Simulation summary

At the r2SCAN meta-GGA level, Tl2WO4 (I-42m) shows a volume of 26.5 Å³ per atom.
According to HSE06 hybrid DFT, ordered Cd<sub>0.75</sub>Zn<sub>0.25</sub>Se (R3m, #160) has a volume of 27.5 Å³ per atom.
At the r2SCAN meta-GGA level, monoclinic OsRbCs₂O₄ (C2, No. 5) shows a volume of 22.3 Å³ per atom.
According to MACE-MPA-0 (machine-learned potential), Ag2MgSiS3Se (Cm) has a volume of 23.2 Å³ per atom.
At the r2SCAN+rVV10 level, NbRh (P4/mmm, #123) shows a volume of 15.5 Å³ per atom. Experimentally, it has a volume of 15.38 Å³/atom (diffraction).
At the r2SCAN meta-GGA level, Ni2CoTe4 (Imma) shows a volume of 21.3 Å³ per atom.
At the r2SCAN meta-GGA level, Zr<sub>2</sub>TiN<sub>2</sub> (C2/m, #12) shows a volume of 13.5 Å³ per atom.
At the r2SCAN meta-GGA level, V5NiPd4 (P4/mmm) shows a volume of 13.8 Å³ per atom.